DFT results

compound, space group, system, lab value, theory, remark, result
alpha-quartz GeO2, P3121, vacancy of Ge next to interstitial H, -, r²SCAN, v_Ge–H_i(+1) can rearrange into a lower defect; v_Ge–H_i can rearrange into a lower defect, (+1/0) donor level above the valence band 1.38 eV
orthorhombic LaMnGa₄, Pmma, -, -, r²SCAN, -, average net Bader charge per La atom 1.37 e; average net Bader charge per Mn atom 0.04 e; average net Bader charge per Ga atom -0.35 e
rhombohedral Ba₂NBr, R3̄m, electrons, -, HSE06+SOC, -, Seebeck coefficient at 600 K and a carrier concentration of 1e+18 cm⁻³ -618 μV/K; Seebeck coefficient at 600 K and a carrier concentration of 1e+19 cm⁻³ -421 μV/K; Seebeck coefficient at 600 K and a carrier concentration of 1e+20 cm⁻³ -229 μV/K; Seebeck coefficient at 600 K and a carrier concentration of 1e+21 cm⁻³ -78 μV/K
monoclinic KCoMnCl₅, C2/c, -, -, r2SCAN+U+rVV10, -, cell volume per atom 25.4 Å³/atom
monoclinic SrPt₂Al₃, C2/m, -, -, r²SCAN, -, enthalpy of formation -0.96 eV atom⁻¹
orthorhombic Mn₃Al₂B₂, Cmmm, "(010) slab, Mn termination above Al", -, r²SCAN, -, WF 3.81 eV
orthorhombic K₂Hf₂O₅, Pnna, -, -, r2SCAN shifted to the HSE06 gap, -, n_a(589 nm) 1.88; n_b(589 nm) 1.85; index of refraction for c-polarized light (589 nm) 1.85
monoclinic Li₃PaBr₂Cl₆, C2/m, -, -, r2SCAN+rVV10, -, energy above the ground-state hull 61 meV atom⁻¹; atomization energy per atom 3.85 eV atom⁻¹; ρ 3.51 g/cm³; formation energy E_f calculated with spin–orbit coupling (SOC) -1.975 eV atom⁻¹
orthorhombic Sr₂YAlTe₅, Cmc2₁, zirconium substituting for yttrium, -, HSE, further charges may be stable, (+1/0) donor level above the valence band 1.22 eV; (+1/0) donor level below the conduction band 0.55 eV
monoclinic AlNbO4, C2/m, "neutral O vacancy, site 4i at 0.37 0 0.81, O-rich", -, r²SCAN, -, unrelaxed defect formation energy 6.49 eV; ΔM_net 0.0 Bohr magnetons
rhombohedral In₅Ga₂Sb₃As₄, R3m, -3.6% uniaxial deformation along [0001], -, GGA-PBEsol, -, lowest Γ-point phonon frequency excluding acoustic modes (imaginary reported as negative) 20.81 cm-1
tetragonal Sc₄Ag₃Al, P4/mmm, -, -, r²SCAN, -, imaginary dielectric function ε_2 (interband only) at 3 eV 8.5; imaginary dielectric function ε_2 (interband only) at 5 eV 6.7
amorphous Ta54Pb25Zr21 oxide, -, -, -, r²SCAN, a learned potential made the glass, dielectric constant κ (static) 21.3
tetragonal Ba₃Cu₂, P4/mbm, -, -, r²SCAN, -, EFG tensor eigenvalue V_zz for Cu -2.33 ×10²¹ V/m²; EFG asymmetry (Cu) 0.65; magnitude of the Cu quadrupole coupling constant 12.4 MHz; position of the highest-frequency peak in the copper NQR spectrum 6.62 MHz
La2MgNiO6, R-3, Cr on Ni's site, -, HSE, -, (+2/+1) double donor level above the valence band 0.17 eV; (+2/+1) double donor level below the conduction band 2.50 eV; (+1/0) donor level above the valence band 0.86 eV; (+1/0) donor level below the conduction band 1.81 eV; (0/−1) acceptor level above the valence band 2.19 eV; (0/−1) acceptor level below the conduction band 0.48 eV
wurtzite ZnO, P63mc, F on O's site next to a vacancy of O, -, r²SCAN, -, (+3/+1) transition level above the valence band 0.25 eV
tetragonal MnPt₅P, P4/mmm, -, -, r²SCAN, "metallic, and in good metals electrons carry most of the heat", "B/G 2.92; longitudinal elastic wave velocity (v_l) 4.46 km/s; v_t 2.16 km/s; average speed of sound 2.43 km/s; Debye temp. 293 K; κ_L,min 0.80 W/m-K"
rhombohedral K₄SrCl₆, R3̄c, -, -, r2SCAN+rVV10 shifted to the HSE06 gap, -, static index of refraction (electronic only) 1.58; high-frequency relative permittivity 2.51; n at 589 nm 1.60; long-wavelength refractive-index anisotropy 0.005; birefringence at a wavelength of 589 nm 0.006; Abbe number 49
cubic YbPt₂, Fd3̄m, -, -, r²SCAN, -, lightness (L*) 77; a* coordinate in CIELAB color space 1; yellowness (b*) 3; colour coordinate C* (CIELAB) 3
Mg substituting for Ga at the Pt(001)/GaAs(001) interface, -, 1.56×10¹⁴ cm⁻², -, r²SCAN, the reference site may not be converged; an idealized interface; this method failed its lab check on Si and Ge, segregation energy from bulk GaAs -0.57 eV
Rb2MoO2F4, Ama2, -, -, r²SCAN, -, energy separation between the two highest valence bands 0.00 eV
hexagonal Hf₃AuC₂, P6₃/mmc, -, -, r²SCAN, -, Hf 5d partial density of states at the Fermi level per eV per Hf atom 0.76; Au 5d partial density of states at the Fermi level per eV per Au atom 0.14; C 2p partial density of states at the Fermi level per eV per C atom 0.16
trigonal Cu₂InGaO₄, P3̄m1, -, -, HSE, -, computed smallest direct gap 3.02 eV; computed band-gap energy (incl. SOC) 1.87 eV
orthorhombic Nb₃V₃Pt₂, Pmm2, -, -, r²SCAN, -, enthalpy of formation -0.44 eV atom⁻¹
face-centered cubic Co, -, -, "saturation magnetisation = 1.759 T (γ); Co (cubic close-packed (fcc), nanocrystalline, Fm-3m): ordered moment = 1.8 μB (film, 21.6 nm, for Co, 300 K, SQUID magnetometry)", r²SCAN, -, largest atomic magnetic moment 1.95 Bohr magnetons; saturation magnetisation μ_0M_s 1.98 T; modulus of the electron spin polarization P(E_F) 59 %; energy of the lowest non-ferromagnetic order relative to the ferromagnetic state 267 meV per magnetic atom
Ba2Ag2AsP, P-6m2, -, -, r2SCAN+rVV10, -, EFG tensor eigenvalue V_zz for Ba -2.44 ×10²¹ V/m²; EFG asymmetry (Ba) 0.00; magnitude of the Ba quadrupole coupling constant 13.9 MHz; position of the highest-frequency peak in the barium NQR spectrum 6.95 MHz; EFG tensor eigenvalue V_zz for As -9.62 ×10²¹ V/m²; EFG asymmetry (As) 0.00
tetragonal Sr₂NiScPO₃, P4/nmm, -, -, r²SCAN, -, ρ 4.79 g/cm³; decomposition energy (negative if stable) -8 meV atom⁻¹; atomization energy per atom 5.65 eV atom⁻¹; DOS at the Fermi level 0.18 per eV per atom
Ba2NdInS5, Cmc21, -, -, r2SCAN+rVV10, -, Ba 5p electron count per atom (filled states) 6.0; barycentre of the filled part of the Ba 5p band referenced to the valence band edge E_v -11.63 eV; Nd 5d electron count per atom (filled states) 1.8; In 5s electron count per atom (filled states) 0.9; barycentre of the filled part of the In 5s band referenced to the valence band edge E_v -5.99 eV; In 5p electron count per atom (filled states) 1.6
monoclinic Ac₂BiH₃, C2/m, -, -, r²SCAN, -, average net Bader charge per Ac atom 1.86 e; average net Bader charge per Bi atom -1.62 e; average net Bader charge per H atom -0.70 e
rhombohedral Ba₂RhCu, R3m, -, -, r2SCAN+rVV10, -, ⟨ε_2^inter⟩ (800–2500 nm) 24
monoclinic Al₂Ga₂S₅Se, C2, -, -, HSE, -, minimum first-shell coordination distance d_min of Se 2.509 angstrom; longest Se–neighbour distance in the first coordination sphere 2.565 angstrom
zinc-blende boron nitride (110) grown on indium phosphide (110), -, -, -, r2SCAN+rVV10 with HSE06 band edges, -, VBO (BN relative to InP) -2.45 eV; CBO (BN relative to InP) 1.96 eV